According to r2SCAN + SOC, free carriers (electrons) in orthorhombic SrCa₃Si₂ (Pmc2₁, No. 26) (remark: The undoped crystal's own electrons and holes change the coefficient by 10 μV/K or more up to 10¹⁹ per cm³ at 900 K, and the second set's often at heavier doping and lower temperature too. Those values hang on the gap, and on giving electrons and holes the same relaxation time. r2SCAN usually makes a gap too narrow. HSE06 gives these bands a gap of 0.81 eV) has a highest power factor over relaxation time (300 K) of 6.3 ×10¹⁰ W/(m K² s), a highest power factor over relaxation time (600 K) of 21 ×10¹⁰ W/(m K² s) and a highest power factor over relaxation time (900 K) of 36 ×10¹⁰ W/(m K² s).
At the r2SCAN+rVV10 level, triclinic AuWSe₃ (P1̄, No. 2) shows a volume of 22.9 Å³ per atom.
According to r2SCAN+SOC, tetragonal CeCoGe₃ (I4mm, No. 107) (-0.5% [100] uniaxial strain) has a calculated band gap of 0.00 eV. In experiments on unstrained CeCoGe3 (I4mm), the band gap is 0 eV (a metal, no gap).
According to r2SCAN, tetragonal KCdIn₆ (P4/mmm, No. 123) has an absorption of a small sphere in water (400 to 700 nm) of 14 μm²/μm³ and an absorption of a small sphere in water (700 to 1350 nm) of 3.2 μm²/μm³.
At the r2SCAN+U shifted to the HSE06 gap level, triclinic Cu₃Cr₄(PO₄)₆ (P1̄, No. 2) shows a refractive index at long wavelengths of 1.84, an electronic permittivity of 3.37, a refractive index at 589 nm of 1.88, a birefringence at long wavelengths of 0.099, a birefringence at 589 nm of 0.132 and a Abbe number of 20.
At the r2SCAN level, monoclinic SnNb₅Se₈ (C2/m, No. 12) shows an elastic constant (C46) of 7.6 GPa.
At the HSE06 level, Liᵢ in orthorhombic SbP₅O₁₄ (Pnma, No. 62) (remark: further charges may be stable) shows a transition level above valence band (+1/0) of 5.10 eV and a transition level below conduction band (+1/0) of 1.23 eV.
At the r2SCAN level, a (101)-oriented surface of tetragonal CaCu₈As₄ (I4/m, No. 87) (7.1 Å thick film) shows a density of states within about 0.2 eV of the Fermi level of 0.415 states/eV per atom.
At the r2SCAN+U level, RbTl2UI8 (P-1) shows a magnetic moment of 0.00 μB per atom.
At the r2SCAN level, orthorhombic Ba₂PtH₆ (Cmce, No. 64) shows a bulk modulus of 39 GPa.
At the r2SCAN+rVV10 level, monoclinic LiUBr₆ (C2, No. 5) shows a nearest neighbours (Li–Br) of 2.66 Å and a nearest neighbours (U–Br) of 2.67 Å.
At the r2SCAN level, rhombohedral KIO₃ shows a gap slope with pressure of -145 meV/GPa, a calculated gap slope with log volume of 3.58 eV, a calculated least direct gap slope with log volume of 3.58 eV and a hydrostatic bulk modulus of 24.7 GPa.